AgPb2Br5 (C2/c, 32 atoms per cell, diffraction) | lab-measured | volume of the unit cell 935 Å³
GdCo2 (Fd-3m, Z = 8, degassed in ultrahigh vacuum at about 950 C) | lab-measured | volume of the unit cell 380 Å³
YMnO3 (Pnma, 20 atoms per cell) | lab-measured | volume of the unit cell 226 Å³
Ca5Al6O14 (Cmc21, Z = 4, diffraction) | lab-measured | volume of the unit cell 1270 Å³
Hf5Sn3 (P63/mcm, Z = 2, diffraction) | lab-measured | volume of the unit cell 355 Å³
FeGe (B20, P213, 8 atoms per cell) | lab-measured | volume of the unit cell 104 Å³
Na3NpF8 (I4/mmm, 24 atoms per cell) | lab-measured | volume of the unit cell 321 Å³
Eu2Si3Ni8 (P42/nmc, 52 atoms per cell, diffraction) | lab-measured | volume of the unit cell 746 Å³
ZnPH7C5NO4 (P21/c, 76 atoms per cell, 293 K, diffraction) | lab-measured | volume of the unit cell 810 Å³
VN (NaCl type, Fm-3m, 8 atoms per cell) | lab-measured | volume of the unit cell 70 Å³
Cu2PO4F (C2/c, 64 atoms per cell, diffraction) | lab-measured | volume of the unit cell 685 Å³
Sn2Pt (Fm-3m, Z = 4) | lab-measured | volume of the unit cell 266 Å³
CeB2Rh2C (I4/mmm, 12 atoms per cell, diffraction) | lab-measured | volume of the unit cell 150 Å³
CeO2 (cubic fluorite, Fm-3m, 12 atoms per cell, synchrotron X-ray powder diffraction) | lab-measured | volume of the unit cell 158 Å³
MnB8H13C3O3 (Pnma, 112 atoms per cell, diffraction) | lab-measured | volume of the unit cell 1220 Å³
U2N3 (β, La2O3 type, P-3m1, 5 atoms per cell, neutron diffraction) | lab-measured | volume of the unit cell 69 Å³